Computed values

Crystal, Space group, System, experimental value, Functional, Remark, Result
LiSc2CF3, P63/mmc, -, -, DFT-r2SCAN, -, bulk modulus B 88 GPa
SrRh4Ga3Ge3, P-6m2, -, -, DFT-r2SCAN, -, ρ 8.42 g/cc; E_hull (compound itself excluded from the hull) 135 meV/atom; E_coh per atom 4.52 eV per atom; N(EF) 0.40 per eV per atom
Sr4TiTe2O12, P4/m, -, -, DFT-r2SCAN, -, ρ 5.66 g/cc; E_hull (compound itself excluded from the hull) 38 meV/atom; E_coh per atom 5.13 eV per atom
CaNi12, I4/mmm, -, -, DFT-r2SCAN, -, E_f 0.0 eV per atom
CaAl2S4, I-4, -, -, PET-OMat-S (machine-learned potential), doubtful: it relaxed to a cell whose proportions differ from the given one's by over 8%, E_f -1.4 eV per atom
GaAs, -, under 4 GPa pressure, "GaAs (cubic, F-43m) at ambient pressure: band gap 1.4 eV (298 K)", DFT-PBE, -, calculated VBM–CBM gap 0.6 eV
β-NaFeO2-type LiInSe2, -, "neutral In vacancy, 32-atom simulation cell, with respect to the elemental phases", -, DFT-PBEsol, doubtful: it includes the strain energy of another functional's geometry, defect formation enthalpy ΔHf 4.1 eV
BiGeSbO6, P312, -, -, DFT-r2SCAN, -, electron effective mass 0.45 m_0
LiPt2, Fd-3m, -, -, DFT-r2SCAN, -, electron-phonon coupling strength λ 0.406; electron mean free path at room temperature 8.695 nm
Y2Hf2HO, P-4m2, -, -, DFT-PBE, -, net magnetic moment μ 0.0 Bohr magnetons per atom
CdS(11-20), P63/mmc, d_slab = 11.5 Å, "CdS (P63mc): surface electron affinity 4.8 eV (single crystal, photoemission)", DFT-PBE, -, surface electron affinity 4.9 eV
Rb2HgSnTe4, I-42m, -, -, r²SCAN+rVV10, -, bulk modulus B 20 GPa
PtRhSBr5, P-1, "gap: HSE06, wavelength: 589, thickness: 500", -, r²SCAN+rVV10, -, calculated Kane energy at the minimum direct band gap 0.00 eV
Li10Mn8Ni9Ge9, I-4m2, -, -, DFT-r2SCAN, -, ρ 6.36 g/cc; E_hull (compound itself excluded from the hull) 5 meV/atom; E_coh per atom 3.64 eV per atom; N(EF) 0.28 per eV per atom
Lu3Ge2F17, P-1, -, -, DFT-r2SCAN, -, E_f -3.6 eV per atom
Sc2CF2, R-3m, -, -, "a learned potential, quasi-harmonic to first order, on a structure that the potential relaxed and DFT didn't", -, average linear thermal expansion coefficient at room temperature (machine-learning potential) 12.6 10⁻⁶/K; thermodynamic Grüneisen parameter at room temperature computed with a machine-learned interatomic potential 0.41; thermal pressure coefficient at room temperature from a machine-learning potential 1.03 MPa/K; αa(300 K) from a machine-learned interatomic potential 9.7 10⁻⁶/K; coefficient of thermal expansion in the b direction at room temperature calculated with a machine learning interatomic potential 9.7 10⁻⁶/K; MLIP-predicted c-axis CTE at room temperature 18.2 10⁻⁶/K
orthorhombic Ag2SO4, Fddd, -, -, r²SCAN+D4, -, net magnetic moment μ 0.0 Bohr magnetons per atom
Cd4TeSe3, Cm, -, -, DFT-PBEsol, -, average volume per atom 30 A^3/atom
UMoB4, P6/mmm, -, -, DFT-r2SCAN, -, ρ 10.60 g/cc; E_hull (compound itself excluded from the hull) 22 meV/atom; E_coh per atom 6.53 eV per atom; N(EF) 0.58 per eV per atom
Ba3AlS4Cl, Pnma, -, -, r²SCAN+rVV10, -, ρ 4.06 g/cc; E_hull (compound itself excluded from the hull) -37 meV/atom; E_coh per atom 5.01 eV per atom
orthorhombic CuTe, -, "two-dimensional crystal, layer count 4", -, rVV10, -, cleavage energy 0.4 J/m2
LaCoBe2, R-3m, -, -, r²SCAN+rVV10, -, ρ 5.70 g/cc; E_hull (compound itself excluded from the hull) 178 meV/atom; E_coh per atom 4.23 eV per atom; N(EF) 0.75 per eV per atom
L21 TiCu2Al, -, under 4 GPa pressure, -, DFT-PBEsol, -, electronic density of states near the Fermi level (within about 0.2 eV) 0.421 states/eV per atom; average electron speed at the Fermi level 4.952 10⁵ m/s; polycrystalline shear modulus in the Voigt-Reuss-Hill approximation 69.36 GPa; VRH Young's modulus 182.6 GPa; elastic constant C11 206.7 GPa; elastic constant C12 145.1 GPa
Cs2GeCl6, Fm-3m, -, -, r²SCAN+rVV10, -, net magnetic moment μ 0.0 Bohr magnetons per atom